Simulation summary

formula  symmetry  system  theory  remark  result  lab value
LaMgAg  P-62m, hexagonal  -  PBE  -  crystallographic density Dx 5.66 g cm⁻³; signed distance to the hull of all other phases (positive above) -35 meV atom⁻¹; cohesive energy per atom 3.03 eV/atom; DOS at EF 1.10 per eV per atom  -
antifluorite Mg2Sn  Fm-3m, cubic  under biaxial strain of +2% in the (001) plane  r²SCAN  without LO-TO splitting  highest Γ-point phonon frequency 229 1/cm  unstrained Mg2Sn (antifluorite, Fm-3m): highest zone-centre phonon 221 cm⁻¹ (ceramic, 300 K, Raman spectroscopy)
InB3P4  P-43m, cubic  -  PET-OMAD-S (machine-learned potential)  -  heat of formation 0.0 eV/atom  -
SrV2F6  Fddd, orthorhombic  -  r²SCAN  -  calculated band-gap energy 2.1 eV  -
Cu4Br3Cl  P-43m  -  PBE+SOC  doubtful: it includes the strain energy of another functional's geometry  energy of mixing ΔE_mix (reference states: CuBr and CuCl, both in space group F-43m) 2.356 meV atom⁻¹  -
ordered HgSe0.25Te0.75  P-4m2, tetragonal  -  PBEsol  -  wavenumber of the lowest-lying optical phonon at the Brillouin zone centre (negative if imaginary) 15.56 1/cm  -
NaLi2PH2  Pmc21, orthorhombic  -  G0W0 with spin-orbit coupling  -  calculated band-gap energy 4.1 eV  -
MgZr5V4F30  P-1  -  r2SCAN+U  -  shear modulus of elasticity 16.6 GPa; Young's modulus 27 GPa  -
Au  Fm-3m, cubic  -  EAM (force field)  -  average volume per atom 17 Å³/atom  volume 16.96 Å³/atom (diffraction)
LiMnPO4  Cmcm, orthorhombic  element: Li  r2SCAN+U  -  calculated Eg of the Li-free host 1.29 eV  -
LaIrSe  P4/nmm  -  r²SCAN  -  average volume per atom 24 Å³/atom  -
GeSi2N4  P21/m, monoclinic  -  a calculation of effective masses (r2SCAN on HSE06's structure, without spin-orbit coupling)  -  average hole effective mass 1.30 mₑ; conduction-band density of states effective mass 0.45 mₑ; minimum directional electron effective mass 0.34 mₑ; m*e along the heaviest axis 0.74 mₑ; CB to CB+1 separation ΔE at the CBM k-point 0.34 eV; m*_DOS,h 2.03 mₑ  -
CsAuTiSe3  Cmcm, orthorhombic  -  r2SCAN+rVV10  -  crystallographic density Dx 6.50 g cm⁻³; cohesive energy per atom 3.91 eV/atom; DOS at EF 0.143 per eV per atom  -
CsAu3  R-3m, rhombohedral  wavelength: 633, thickness: 10  PBEsol  -  b* color value (+ yellow, − blue) 8; C* 10; fraction of incident solar radiation absorbed by a flat surface 42 %; width of the photon-energy interval showing hyperbolic behaviour 1.72 eV; polarization-dependent reflectance difference (633 nm) 56 points  -
LuPtAs  F-43m, cubic  -  HSE06 with spin-orbit coupling  -  energy gap Eg from HSE06 with spin-orbit interaction 0.25 eV; signed inversion gap at the HSE06 level (positive if normal, negative if inverted) -1.22 eV; HSE06 topologically non-trivial gap 0.25 eV  -
Li9Sn  I41/a  -  r²SCAN  -  heat of formation -0.2 eV/atom  -